Q: What does revPBE+D3 give for calcium metagermanate perovskite [Pnma, #62]?
A: The isotropic shear modulus is 105 GPa, the isotropic Young's modulus is 261 GPa, the isotropic Poisson's ratio is 0.248, the elastic constant C11 is 298 GPa, the elastic constant C12 is 107 GPa and the elastic constant C13 is 101 GPa.
In the lab, CaGeO3 (Pnma) shows a shear modulus of 109 GPa (perovskite, isotropic aggregate value).

Q: What does r2SCAN+rVV10 give for the (001) facet of Ba₂TiS₄ [Pnma, #62]?
A: The surface ionization energy is 4.85 eV.

Q: What does r2SCAN+rVV10 give for Rb₃ScS₃ [C2/m, #12]?
A: The mean Bader charge (Rb) is 0.81 e, the mean Bader charge (Sc) is 1.78 e and the mean Bader charge (S) is -1.40 e.

Task: estimate the M05-2X result for SiGe [P3m1, #156] ((0001)-plane biaxial strain: +3%).
Answer: calculated smallest direct gap 2.361 eV

Q: What does r2SCAN give for AgScS2 [Fd-3m]?
A: The density is 4.65 g/cm³ and the cohesive energy is 4.60 eV/atom.

Q: What does r2SCAN with HSE06 band edges give for MgLa on β-Ga₂O₃(100) (remark: this method failed its lab check)?
A: The electron barrier is 0.08 eV and the hole barrier is 4.10 eV.

Q: What does r2SCAN give for Er₂CuGe₆ [Amm2, #38]?
A: The states at the Fermi level is 0.21 per eV per atom.

Q: What does r2SCAN give for MoPt₂Ni₂ [C2/m, #12]?
A: The energy of formation is -0.20 eV/atom.

Q: What does r2SCAN + SOC give for half-Heusler VRuSb [F-43m, #216]?
A: The valence spin splitting is 0.00 meV and the conduction spin splitting is 0.00 meV.

Q: What does r2SCAN with HSE06 band edges give for tungsten on the antimony site in Li₃Zn₂SbO₆ [C2/m, #12]?
A: The transition level above valence band (0/-1) is 4.20 eV.

Task: estimate the HSE06 + SOC result for p-type carriers in AuAsTe [Pca2₁, #29].
Answer: Seebeck coefficient at 900 K (doping 1e+18 per cm³) 89 μV/K, Seebeck coefficient at 900 K (doping 1e+19 per cm³) 466 μV/K, Seebeck coefficient at 900 K (doping 1e+20 per cm³) 306 μV/K and Seebeck coefficient at 900 K (doping 1e+21 per cm³) 135 μV/K

Q: What does PBE0 give for Sc on Hf's site next to Si on Hf's site in HfZrO4 [Pc] (an ordered alloy) (remark: the host may rearrange around Sc_Hf–Si_Hf(+1))?
A: The binding energy (positive if they attract) (Sc_Hf(0) + Si_Hf(+1) → Sc_Hf–Si_Hf(+1)) is 0.13 eV.

Q: What does r2SCAN give for amorphous Sn56Mg21Ga16In7 oxide (remark: a learned potential made the glass)?
A: The static dielectric constant is 14.4.

Q: What does r2SCAN give for Mg₈Pt₄B [Fd-3m, #227]?
A: The colour CIELAB (L*) is 84, the colour CIELAB (a*) is -2, the colour CIELAB (b*) is 3 and the colour CIELAB (C*) is 3.

Task: estimate the r2SCAN+rVV10 result for a tetragonal ZnGeAs₂(100)/cubic AlAs(100) stack, fit 2.
Answer: work of separation 2.27 J/m², shortest distance across 2.43 Å and interface dipole -0.43 eV

Q: What does r2SCAN give for TiMnCo [Imma, #74]?
A: The nearest neighbours (Co–Co) is 2.40 Å, the nearest neighbours (Mn–Co) is 2.41 Å and the nearest neighbours (Ti–Co) is 2.71 Å.

Task: estimate the HSE06 result for CuPd₃O₄ [Pmna, #53].
Answer: energy of formation -0.61 eV/atom

Q: What does r2SCAN shifted to the HSE06 gap give for KAlTiO4 [P31c]?
A: The refractive index at 589 nm (across c) is 1.70 and the refractive index at 589 nm (along c) is 1.69.

Q: What does r2SCAN give for Tl₂MnInO₆ [P1, #1]?
A: The nearest neighbours (Mn–O) is 1.91 Å, the nearest neighbours (In–O) is 2.11 Å and the nearest neighbours (Tl–O) is 2.15 Å.

Task: estimate the r2SCAN+rVV10 result for C₉H₁₁Cd₂NO₁₃ [P-1, #2].
Answer: mean electron mass 7.40 m_e

Task: estimate the r2SCAN result for Li₂ScAsSe₄ [P2/m, #10].
Answer: mean electron mass 0.31 m_e

Task: estimate the HSE06 result for Tl₃BSe₃ [P2₁/m, #11].
Answer: calculated least direct gap 1.53 eV, calculated band gap with spin-orbit coupling 1.10 eV and calculated least direct gap with spin-orbit coupling 1.18 eV

Q: What does r2SCAN give for Sr₂PdCu₃As₄ [P-4m2, #115] (remark: metallic, and in good metals electrons carry most of the heat)?
A: The bulk over shear modulus is 2.46, the longitudinal sound speed is 4.41 km/s, the transverse sound speed is 2.27 km/s, the mean sound speed is 2.54 km/s, the Debye temperature is 283 K and the minimum lattice thermal conductivity is 0.70 W/(m K).

Q: What does HSE06 give for (NH₄)₂In₂B₂P₄O₁₆(OH)₂ [P-1, #2]?
A: The electronic permittivity is 2.53, the refractive index is 1.59, the birefringence is 0.018, the reflectance below the gap is 0.052 and the electronic polarisability is 30.3 Å³ per formula unit.

Q: What does r2SCAN give for RbAcSeTe [R3m, #160] (remark: without LO-TO splitting)?
A: The top optical phonon is 132 cm-1.

Task: estimate the r2SCAN result for the (021) facet of ZrTiC [Pmmn, #59].
Answer: surface energy 1.98 J/m2

Q: What does r2SCAN+rVV10 shifted to the HSE06 gap give for RuOF2 [Pca21]?
A: The calculated onset above band gap is 0.14 eV, the onset of direct absorption at 10 per μm is 2.34 eV, the direct absorption at 589 nm is 0.00 per μm and the efficiency of an ideal solar cell 0.5 μm thick by direct absorption is 15.0 %.

Q: What does r2SCAN give for aluminum dissolved at low concentration in rocksalt yttrium monoarsenide [Fm-3m, #225] (remark: it replaces Y; with a chemical potential of -3.63 eV for the replaced atom)?
A: The heat of solution from its element is 0.59 eV.

Q: What does PBEsol give for the (11-20) surface of PtBi2Se [R-3m] (4.0 Å film)?
A: The surface energy is 0.41 J/m2.

Q: What does PBEsol give for layered perovskite distrontium titanate (+3% uniaxial strain parallel to [110])?
A: The mean electronic relative permittivity is 5.041 and the long-wavelength refractive index (mean over directions) is 2.245.
As measured, unstrained Sr2TiO4 (I4/mmm) has an electronic permittivity of 4.5 (powder, infrared reflectivity fit).

Task: estimate the r2SCAN+rVV10 result for BaSrMgSb₂ [Cmc2₁, #36].
Answer: rms displacement at 298 K (Mg, a) 0.103 Å, rms displacement at 298 K (Mg, b) 0.114 Å, rms displacement at 298 K (Mg, c) 0.131 Å, rms displacement at 298 K (Sb, a) 0.092 Å, rms displacement at 298 K (Sb, b) 0.104 Å and rms displacement at 298 K (Sb, c) 0.126 Å

Q: What does PET-OMat-S (machine-learned potential) give for YPd₂Ge₂ [I4/mmm, #139] (-0.5% uniaxial strain parallel to [100]) (remark: without LO-TO splitting)?
A: The top optical phonon is 256 cm-1.